With DFT (PBE), we obtain for rock-salt SrTe in Fm-3m (at 1 GPa) an effective mass of electrons of 0.35 m0.
When ZnO (P63mc) is measured, the electron mass is 0.3 m_e. Calculations on ZnO in F-43m with r2SCAN meta-GGA yield an effective mass of electrons of 0.18 m0.
With r2SCAN meta-GGA, we obtain for B2GaN2P in No. 119 (ε_biax = +3.6% in the (001) plane, all other strains zero) an effective mass of electrons of 0.43 m0.
Calculations on CaMg2Sb2 in No. 164 with rev-vdW-DF2 yield an effective mass of electrons of 0.27 m0.
With GLLB-SC, we obtain for MgZnCl4 in P2/m (remark: doubtful) an effective mass of electrons of 0.51 m0.
Calculations on Bi2RbS4Tl in No. 10 with r2SCAN meta-GGA yield an effective mass of electrons of 0.26 m0.
Calculations on AlInO3 in No. 160 (ε_biax = +2.4% in the (0001) plane, all other strains zero) with DFT (PBE) yield an effective mass of electrons of 0.23 m0.
With DFT-LDA, we obtain for Mg2O6SiTi in No. 146 (remark: doubtful) an effective mass of electrons of 2.15 m0.
Calculations on w-boron nitride in No. 186 (ε_biax = +1.6% in the (11-20) plane, all other strains zero) with GFN1-xTB (tight binding) yield an effective mass of electrons of 1.38 m0.
In experiments on SiO2 (amorphous), the electron mass is 0.5 m_e (film, tunnelling effective mass, thermally grown thin oxide, Fowler-Nordheim tunnelling). With AM05, we obtain for stishovite (silicon dioxide) an effective mass of electrons of 0.52 m0.
With DFT-LDA, we obtain for Al2As2InP in No. 119 (biaxially strained by +1.5% in the (001) plane) an effective mass of electrons of 0.10 m0.
With DFT (PBE), we obtain for CaCdC2O6 in R-3 an effective mass of electrons of 0.85 m0.
Calculations on ordered Sc0.5Al0.5N in No. 123 (uniaxial strain ε = +2.4% along [110]) with DFT (PBE) yield an effective mass of electrons of 0.25 m0.
In the lab, unstrained SiC (3C, F-43m) shows an electron mass of 0.32 m_e (conductivity). Calculations on β-silicon carbide (biaxially strained by +3% in the (110) plane) with GLLB-SC yield an effective mass of electrons of 0.31 m0.
As measured, CdS (P63mc) at ambient pressure has an electron mass of 0.2 m_e (300 K). With DFT (PBEsol), we obtain for wurtzite CdS in P63mc (at 6 GPa) an effective mass of electrons of 0.13 m0.
With DFT (PBEsol), we obtain for AlIn2N3 in No. 164 (uniaxial strain ε = +1.2% along [0001]) an effective mass of electrons of 0.13 m0.